DFT results

We ran DFT-HSE06 on ordered AgInTe1.5Se0.5 (#5) and found that its calculated lowest direct bandgap is 0.95 eV and its calculated band gap with SOC is 0.76 eV.
When CsMnSn3O8 (#1) is calculated with DFT-HSE06, the calculated lowest direct bandgap is 2.68 eV and the calculated band gap with SOC is 2.60 eV.
When Ga4GeC4 (#186) is calculated with DFT-HSE06, the calculated lowest direct bandgap is 2.32 eV and the calculated band gap with SOC is 1.49 eV.
When SrScInBr6 (#163) is calculated with DFT-HSE06, the calculated lowest direct bandgap is 3.17 eV and the calculated band gap with SOC is 3.00 eV.
We ran DFT-HSE06 on Ru2CrGe (#225) and found that its calculated lowest direct bandgap is 0.35 eV.
We ran r²SCAN+U on Ba2FeScO6 (Fm-3m) and found that its calculated lowest direct bandgap is 1.11 eV.
When InOF (#70) is calculated with DFT-HSE06, the calculated lowest direct bandgap is 3.11 eV and the calculated band gap with SOC is 3.11 eV.
We ran DFT-HSE06 on Hg3SeF4 (#9) and found that its calculated lowest direct bandgap is 2.81 eV.
When Cd2ZnTe2Se (#36) is calculated with GW (G0W0@r²SCAN), the calculated lowest direct bandgap is 2.00 eV, the quasiparticle weight at the valence band maximum is 0.77, the quasiparticle renormalization factor Z at the CBM is 0.80, the calculated band gap with SOC is 1.81 eV and the calculated direct band gap with SOC is 1.81 eV.
When chalcopyrite CuAlTe2 (on the r2SCAN+rVV10 structure) is calculated with HSE06 with spin-orbit coupling, the calculated lowest direct bandgap is 2.05 eV. Experimentally, it has a band gap of 2.06 eV.
When Cu2In2O5 (P2/c) is calculated with r²SCAN+U, the calculated lowest direct bandgap is 1.56 eV.
When CuFeF6 (#225) is calculated with DFT-HSE06, the calculated lowest direct bandgap is 3.17 eV.